DFT results

In experiments on KMgF3 (Pm-3m), the volume is 12.67 Å³/atom (diffraction). DFT (PBE) predicts that parascandolaite (potassium magnesium trifluoride) has a volume of 13.4 Å³ per atom.